DFT results

We ran r2SCAN+rVV10 on cubic Ca3PCl3 and found that its average volume per atom is 26 Å3/atom. In the lab, it shows a volume of 26.22 Å³/atom (diffraction).
When tetragonal KNb4O6 [P4/mmm, no. 123] is calculated with DFT-PBE, the K0 is 181 GPa.
When monoclinic TiOBr2 [C2/m, no. 12] is calculated with r2SCAN+rVV10, the energy barrier for interlayer sliding is 2.83 meV/Å² and the sliding barrier ΔE_slide (larger value if there are two inequivalent gaps) is 2.83 meV/Å².
When monoclinic LaMnOTe [P21/m, no. 11] is calculated with r2SCAN+rVV10, the mass density is 6.74 g/cm³, the cohesive energy (E_coh) is 5.35 eV/atom and the electronic DOS g(EF) is 0.21 per eV per atom.
We ran DFT-PBEsol on a (11-20) slab of rhombohedral ScAlO3 [R3c, no. 161] (d_slab = 7.6 Å) and found that its conduction band minimum below the vacuum level is 2.9 eV.
When Cu8Zn15Te6 [P-4m2] is calculated with DFT (LDA), the formation energy from the elements is -0.1 eV/atom.
We ran DFT-PBEsol on zinc-blende BeSe [F-43m] and found that its calculated band-gap energy is 2.5 eV. Experimentally, it has a band gap of 4.3 eV (adamantine, 300 K).
When orthorhombic KLiHgCl4 [Ama2, no. 40] is calculated with r2SCAN+rVV10, the net magnetization is 0.0 μ_B/atom.